According to r2SCAN with HSE06's shift, amorphous Al92Ti8 oxide (remark: a learned potential made the glass) has a calculated Tauc gap of 4.366 eV and a refractive index at 633 nm of 1.731.

According to MVS, CoCuAl5 [R3m] has a net magnetic moment of 0.13 μB/atom.

According to r²SCAN, orthorhombic Bi4NbO8Br [Pbcn] has a mean electron effective mass of 0.37 m_e.

At the r²SCAN level, cubic La2PtZn [Fm-3m] shows a volume of 25.3 Å³/atom.

At the HSE level, a neutral Sb self-interstitial in tetragonal In7AsSb6 [I-4m2] (28 atoms per supercell) shows a calculated gap between filled and empty levels of 0.000 eV.

According to r2SCAN and HSE06, monoclinic Li3Gd(BO3)2 [P21/c] has a static dielectric constant of 7.6.

At the HSE06 with spin–orbit coupling level, electrons in BaLaCuS3 [Pnma] shows a Seebeck coefficient at 300 K (doping 1e+18 per cm³) of -473 μV/K, a Seebeck coefficient at 300 K (doping 1e+19 per cm³) of -277 μV/K, a Seebeck coefficient at 300 K (doping 1e+20 per cm³) of -104 μV/K and a Seebeck coefficient at 300 K (doping 1e+21 per cm³) of -19 μV/K.

According to r2SCAN+rVV10, (NH4)2PdCl6 [P21/c] has a calculated least direct gap of 1.27 eV.

At the r²SCAN level, K5Na(S2O6)2Cl2 [P4/mnc] shows a density of 2.42 g/cm³.

At the PBEsol with spin–orbit coupling level, tetragonal BaAuZn2Ge [I4mm] shows an electron phonon coupling lambda of 0.43, a three lowest branches share of lambda of 42 %, a superconducting temperature of 0.28 K, a superconducting temperature anisotropic of 0.30 K, a superconducting temperature by McMillan's formula of 0.33 K and a superconducting temperature by Allen and Dynes formula of 0.34 K.

At the GGA-PBEsol level, monoclinic Zn2HgSe2Te [Cm] shows a formation energy of -0.44 eV/atom.

At the r²SCAN level, monoclinic Ba8Pd2PtAu [P2/m] shows a field gradient Vzz (Pd) of 2.38 ×10²¹ V/m², a field gradient's asymmetry (Pd) of 0.77, a quadrupole coupling size (Pd) of 37.9 MHz and a highest NQR line (Pd) of 10.4 MHz.

According to HSE, monoclinic MnAl2O5 [Cc] has a calculated band gap of 3.05 eV.

According to r²SCAN, tetragonal TiRh3Zn2 [P4/nmm] has a net magnetic moment of 0.00 μB/atom.

At the r2SCAN-L level, ZrMn2Zn3 [P4/mmm] shows a net magnetic moment of 0.00 μB/atom.

According to HSE, tetragonal GaAl2N3 [I4/mmm] (P = 10 GPa) has a volume of 8.3 Å³/atom.

According to r²SCAN, monoclinic BaBON [P21/c] has a volume of 14.9 Å³/atom.

According to PET-MAD-S 1.6+D3(BJ) (machine-learned potential), a free-standing 2D crystal of BSe (parallel bilayer, Se-on-B stacking) has a binding energy of the two layers of 0.343 J/m².

According to r2SCAN+rVV10, amorphous AlHfOx (Al:Hf = 78:22) (remark: a learned potential made the glass; this method failed its lab check; its conductivities tend to be low) has a Allen-Feldman thermal conductivity at 300 K of 1.10 W/(m K) and a thermal diffusivity at 300 K of 0.444 mm²/s.

At the r2SCAN+U level, tetragonal AgUF6 [P42/mcm] shows a hole mass (in the ab plane) of 6.2 m_e and a hole mass (along c) of 15 m_e.

According to r²SCAN, Co4Ir3 [I4/mmm] has a sizes of spin moments (with spin-orbit coupling, Co) of 2.10 μB.

According to TM, orthorhombic Ru7Ir [Fmm2] has a density of states within about 0.2 eV of the Fermi level of 0.785 states/eV per atom.

According to r²SCAN, monoclinic BaGa2Ge2O8 [P21/c] has an electron mass (along b) of 0.42 m_e and an electron mass (across that direction) of 0.44 m_e.

According to r²SCAN, Cs2TcH9 [P-62m] has an energy above hull of 0.0 meV/atom, a cohesive energy of 2.67 eV/atom and a density of 3.24 g/cm³.

According to r²SCAN, Nb14WFe [P4/mmm] has a plasma frequency of 6.72 eV, a rms Fermi velocity of 5.28 ×10⁵ m/s, a resistivity times mean free path of 6.23 ×10⁻¹⁶ Ω m², a lowest plasma frequency of 6.64 eV, a highest plasma frequency of 6.75 eV and a resistivity times mean free path along best axis of 6.16 ×10⁻¹⁶ Ω m².

At the optB88-vdW level, Ba2Al7Ge [P-4m2] shows a density of states within about 0.2 eV of the Fermi level of 0.242 states/eV per atom.

At the r2SCAN+rVV10 level, hexagonal KZnAs(11-20) [P63/mmc] (top layer KZnAs, then KZnAs, from the bulk band edges) shows a surface ionization energy of 3.77 eV.

According to r2SCAN with spin–orbit coupling, Co2TaGa [Fm-3m] has a spin magnetisation of 0.45 T.

At the r²SCAN level, tetragonal La2CuMnPO2Te [P4/nmm] shows a density of 6.29 g/cm³, an energy above competing phases of 51 meV/atom and a cohesive energy of 5.44 eV/atom.

According to r²SCAN, monoclinic Ag2AsS2 [C2/m] has a volume of 22.9 Å³/atom. In experiments on Ag2AsS2 (Pc), the volume is 21.05 Å³/atom (diffraction).

At the r²SCAN level, tetragonal Y5Ru4Sn [P4/mmm] shows a unscreened plasma energy of free electrons of 5.13 eV, a least unscreened plasma energy over polarisations of 3.16 eV, a lowest plasmon of 11.80 eV, a plasmonic quality −ε1/ε2 at 633 nm of 0.17, a sunlight absorbed by an opaque piece of 42 % and a daylight through a 10 nm film of 34 %.

At the r²SCAN level, pseudo-scheelite CsReO4(1 0 1) (top layer O, then O, Re, O, ReO2, 2 O and Cs) shows a filled surface states above valence top of 0.69 eV and a tensile surface stress averaged over directions of 0.0 N/m.